For iron, the atomic electron affinity is 0.15 eV.

Copper's atomic electron affinity is 1.24 eV.

The atomic electron affinity of uranium is 0.31 eV.

The measured atomic electron affinity of silicon is 1.39 eV.

Beryllium has no positive atomic electron affinity: its atomic anion is unbound.

Tables give the atomic electron affinity of titanium as 0.076 eV.

The measured atomic electron affinity of sulfur is 2.08 eV.

Thorium's atomic electron affinity is 0.61 eV.

The element barium has an atomic electron affinity of 0.14 eV.

The measured atomic electron affinity of neodymium is 0.097 eV.